Simulation summary

compound & space group & case & functional & calculated E$_g$ (direct) [eV] & measured \\
\hline
PbCdSeTe & R3m, #160 & at the lattice parameters of PbHgSeTe & rev-vdW-DF2 & 1.001 & - \\
Cd$_2$ZnS$_3$ & I$\bar{4}$m2, #119 & - & PBE0@PBE & 3.036 & - \\
AlN (aluminium nitride) & - & - & GW (G0W0 from PBE) & 5.771 & band gap 6.02 eV (wurtzite, 298 K) \\
SrCaZr$_2$O$_6$ & Cmmm, #65 & - & r²SCAN+rVV10 & 3.874 & - \\
rock salt strontium monosulfide & Fm$\bar{3}$m, #225 & under 3 GPa pressure & GW (G0W0 from PBE) & 4.428 & SrS (NaCl type, Fm-3m) at ambient pressure: smallest direct gap 4.83 eV (single crystal, 2 K, direct gap at X point) \\
anti-La2O3-type Mg$_3$Sb$_2$ & - & - & GW (G0W0 from LDA) & 1.621 & - \\
zinc blende ZnS & - & (001) in-plane biaxial strain of +3% & HSE06@PBE & 3.125 & unstrained ZnS (zinc blende, F-43m): band gap 3.68 eV (direct, bulk) \\
MgZnSe2 & P3m1 & - & HSE06 hybrid DFT & 2.805 & - \\
spinel cadmium aluminum oxide & Fd$\bar{3}$m, #227 & - & LDA (VWN) & 2.724 & - \\
GaAl$_2$P$_3$ & I$\bar{4}$m2, #119 & at the lattice parameters of GaAl$_2$As$_3$ & DFT-LDA & 1.564 & - \\
CdTe (cadmium(II) telluride) & - & - & GW (G0W0 from PBE) & 1.480 & band gap 1.47 eV (direct) \\
InSe & - & sheet, two layers, turned 180°, Se over Se & HSEsol & 1.958 & - \\
wurtzite boron nitride & - & - & r2SCAN meta-GGA & 8.954 & BN (hexagonal (h-BN), P63/mmc): smallest direct gap 6.45 eV (film, doped, 300 K, photocurrent excitation spectroscopy) \\
MgTe & Fm-3m & (001) surface, 9.0 Å film & HSEsol & 1.963 & bulk MgTe (F-43m): band gap 3.5 eV (quoted in the Experimental column of Table 1) \\
KLuSeTe & Pmm2, #25 & - & TPSS & 2.118 & - \\
AlPO4 & I-4 & -2.25% biaxial strain in the (001) plane, other dimensions held & r2SCAN meta-GGA & 6.655 & - \\
Rb2FCl & Pma2 & -1.5% uniaxial strain along [100] & HSE06@PBE & 6.192 & - \\
AlBP$_2$ & P$\bar{4}$m2, #115 & (110) in-plane biaxial strain of -1.5% & TASK & 1.106 & - \\
ZnTe (zinc telluride) & - & (001) in-plane biaxial strain of +3% & GW (G0W0 from PBE) & 1.972 & unstrained ZnTe (F-43m): band gap 2.26 eV \\
Na$_4$TeO$_5$ & P$\bar{1}$, #2 & - & HSE06@PBE & 3.973 & - \\
SnO (tin(II) oxide) & Cmc2$_1$, #36 & - & HSE06@PBE & 2.402 & SnO (P4/nmm): smallest direct gap 2.5 eV \\
cubic diamond (carbon) & - & - & non-SCC DFTB (tight binding) & 7.756 & smallest direct gap 7.4 eV (diamond, single crystal, 300 K, type IIa, optical) \\
LiF & Fm-3m & +0.5% biaxial strain in the (111) plane & DFT (PBE) & 8.488 & unstrained LiF (Fm-3m): band gap 13.6 eV (direct, at zone centre) \\
4H-carborundum & P6$_3$mc, #186 & - & PBE+D3 & 3.336 & SiC (3C, F-43m): smallest direct gap 6.0 eV (298 K) \\